{"formula": "In2SeS", "sg": "R-3m", "xc": "GGA-PBE", "magnetic moment [μB/atom]": 0.00}
{"formula": "Sr2CN2Cl2(010) surface", "sg": "#12", "case": "10.6 Å film", "xc": "GGA-PBEsol", "surface energy [J m-2]": 0.45}
{"formula": "HfZrTiN3", "sg": "P3m1", "case": "+2% uniaxial strain along [0001]", "xc": "GGA-PBE", "D(E) averaged from about 0.2 eV below to about 0.2 eV above EF [states/eV per atom]": 0.345}
{"formula": "ScSbSe2Te", "sg": "#160", "case": "isolated sheet, 2 layers", "xc": "PET-OMat-S+D3(BJ) (machine-learned potential)", "cleavage energy [J m-2]": 0.44}
{"formula": "AlPO4", "sg": "I-4", "case": "+2.4% uniaxial strain along [110], other dimensions held", "xc": "GGA-PBEsol", "orientationally averaged effective hole mass (harmonic average) [m_e]": 3.323, "strain energy [meV/atom]": 0.631, "σ_uniaxial (tensile > 0) [GPa]": 0.945}
{"formula": "B2 YZn", "case": "+1% biaxial strain in the (001) plane", "xc": "r²SCAN", "cell volume per atom [Å^3/atom]": 22.9, "observed": "unstrained YZn (Pm-3m): volume 22.90 Å³/atom (diffraction)"}
{"formula": "BeCoF6", "sg": "R-3", "xc": "r2SCAN+U", "ρ [g cm⁻³]": 4.05, "decomposition energy (negative if stable) [meV/atom]": 122}
{"formula": "beta-GaSe", "sg": "P63/mmc", "xc": "r²SCAN", "electronic dielectric constant": 6.78, "observed": "electronic permittivity 5.76 (hexagonal, along c)"}
{"formula": "GaOBr", "sg": "#59", "xc": "r2SCAN+rVV10", "calculated band-gap energy [eV]": 3.11}
{"formula": "sphalerite (ZnS)", "case": "+1.2% biaxial strain in the (001) plane", "xc": "GGA-PBEsol", "lowest Γ-point phonon frequency excluding acoustic modes (imaginary reported as negative) [cm⁻¹]": 274.1}
{"formula": "D022 TiAl3", "sg": "#139", "case": "-1% uniaxial strain along [110]", "xc": "GGA-PBEsol", "a-axis lattice constant [Å]": 3.798, "lattice parameter c [Å]": 8.564, "ρ [g cm⁻³]": 3.463, "mean nearest-neighbour (NN) spacing [Å]": 2.672, "shortest Al nearest-neighbour distance [Å]": 2.672, "longest Al bond length in the first coordination shell [Å]": 2.862, "observed": "unstrained TiAl3 (D0_22, I4/mmm): density 3.45 g/cm³; unstrained TiAl3 (I4/mmm): a = 3.848, c = 8.596 Å"}
{"formula": "CsGaAs", "sg": "P-6m2", "xc": "r²SCAN", "maximum local moment m_max [Bohr magnetons]": 0.14, "saturation magnetic polarisation Js [T]": 0.08, "unsigned degree of spin polarisation at EF [%]": 41}
{"formula": "La2ReO5(CN)", "sg": "#6", "xc": "r2SCAN+rVV10", "formation enthalpy [eV atom⁻¹]": -2.15}
{"formula": "WPO5", "sg": "#129", "xc": "GGA-PBEsol", "cell volume per atom [Å^3/atom]": 11.5, "observed": "WPO5 (Pna21): volume 13.67 Å³/atom (diffraction)"}
{"formula": "epsilon-CoSi", "xc": "PET-OMAD-S (machine-learned potential)", "B0 [GPa]": 226, "observed": "bulk modulus 207 GPa"}
{"formula": "yttrium selenide YSe2", "sg": "#129", "xc": "optB86b-vdW", "formation enthalpy [eV atom⁻¹]": -1.67}